We ran HSE on PbZnYb (#186) and found that its calculated band gap is 0.00 eV.
When melilite-type Be$_{2}$Pr$_{2}$SiO$_{7}$ is calculated with HSE (remark: 4f levels left out), the calculated band gap is 6.60 eV.
We ran HSE on ZnCaRbBr$_{5}$ (#15) and found that its calculated band gap is 5.10 eV.
When Rb2KUCl6 (C2/m) is calculated with HSE, the calculated band gap is 2.82 eV.
When WY$_{2}$N$_{4}$ (#70) (same cell size and shape as La$_{2}$WN$_{4}$) is calculated with HSE, the calculated band gap is 2.30 eV.
We ran HSE on EuKCs$_{2}$F$_{6}$ (#2) and found that its calculated band gap is 5.29 eV.
When ScKCs$_{2}$Sb$_{2}$ (#72) is calculated with HSE, the calculated band gap is 1.79 eV.
We ran B3PW91 on Ga2AlP2As (I-4m2) (at 2 GPa) and found that its calculated band gap is 2.54 eV.
We ran r²SCAN on PbSi$_{3}$ (#115) and found that its calculated band gap is 0.00 eV.
We ran HSE on gamma-In$_{2}$S$_{3}$ (#164) and found that its calculated band gap is 1.42 eV. In the lab, In2S3 (γ, P-3m1) shows an optical gap of 1.44 eV (300 K, Sb-doped, absorption).
When Ni$_{6}$BSn$_{2}$ (#225) is calculated with HSE, the calculated band gap is 0.00 eV.
When Cd$_{2}$ScLaCs$_{2}$S$_{6}$ (#38) (2/2 superlattice) is calculated with HSE12s, the calculated band gap is 3.42 eV.
When Pt$_{2}$CaB$_{2}$C (#139) is calculated with r²SCAN, the calculated band gap is 0.00 eV.
When the (0 1 0) surface plane of TbHO$_{2}$ (#11) (7.3 Å thick film) is calculated with HSE, the calculated band gap is 3.49 eV.
We ran HSE on RhAuSr$_{2}$O$_{6}$ (#12) and found that its calculated band gap is 1.66 eV.
When half-Heusler BiPdLu is calculated with HSE, the calculated band gap is 0.00 eV.
We ran r²SCAN on Mg3Zn2S3Se2 (R3m) (at 1 GPa) and found that its calculated band gap is 2.70 eV.
We ran HSE on RbYSeS (P63mc) and found that its calculated band gap is 2.95 eV.
We ran r²SCAN on Pt2Ga (Pnma) and found that its calculated band gap is 0.00 eV.
We ran MS-PBEl on Ga$_{2}$Ni$_{2}$MgLa (#164) and found that its calculated band gap is 0.00 eV.
We ran r2SCAN+rVV10 on Re$_{3}$TlS$_{4}$Cl$_{2}$ (#2) and found that its calculated band gap is 1.89 eV.
We ran r²SCAN on AmLi$_{3}$As$_{2}$ (#164) and found that its calculated band gap is 0.00 eV.
When CoP2 (P21/c) is calculated with HSE06+D3, the calculated band gap is 0.54 eV. In experiments on it, the band gap is 0.34 eV (powder, temperature dependence of resistivity).
When As$_{4}$TeSe$_{5}$ (#8) is calculated with HSE, the calculated band gap is 0.98 eV. When As2Se2.5Te0.5 (alloy, amorphous) is measured, the optical gap is 1.13 eV (298 K, photon energy where absorption coefficient is about 8 cm-1, optical transmission).